Simulation summary

[r²SCAN+rVV10 and r²SCAN] La2GeI2 (R-3m): electron polaron coupling constant α = 1.20, polaron binding energy for electrons = 25 meV, polaron effective mass m*p (electron) = 0.64 m_0, average longitudinal optical (LO) phonon energy = 20 meV
[r²SCAN] Ba3P4O13 (P-1): ∂Eg/∂p = 79.6 meV/GPa, theoretical ∂Eg/∂(ln V) = -3.93 eV, theoretical derivative of the smallest direct gap with respect to ln V = -3.95 eV, bulk modulus = 49.3 GPa
[r²SCAN+rVV10] Fm-3m PrH2(110) on Pbcm PbO(100): minimum interfacial distance = 3.01 angstrom, interfacial dipole = -0.72 eV
[r²SCAN] Sc3Mo8N16 (P63/mmc), (0001) surface: E_vac − EF = 7.17 eV
[r²SCAN] B1 sodium fluoride: single-crystal elastic constant C11 = 119 GPa, single-crystal elastic constant C12 = 22.3 GPa, single-crystal elastic constant C44 = 28.8 GPa [lab value: C11 97 GPa (295 K), C12 24.4 GPa (rock-salt), C44 28.99 GPa (4.2 K)]
[r²SCAN+rVV10 with HSE06 band edges] Fm-3m RbF(100) on P-4m2 AlInP2(112) [zincblende (110)], fit 3: valence-band edge of the film above that of the substrate = -3.03 eV, conduction-band edge of the film above that of the substrate = 2.52 eV
[r²SCAN] Sr6BiAl(BO3)6 (R-3): effective mass of electrons = 5.50 m_0
[r²SCAN] V2AlC MAX phase (P63/mmc): plasma frequency = 4.07 eV, Fermi-surface rms average of vF = 3.46 ×10⁵ m/s, resistivity–mean free path product (ρλ) = 11.7 ×10⁻¹⁶ Ω m², lowest plasma frequency ωp = 2.18 eV, maximum plasma energy ħω_p = 4.74 eV, ρλ product along the best axis = 8.85 ×10⁻¹⁶ Ω m²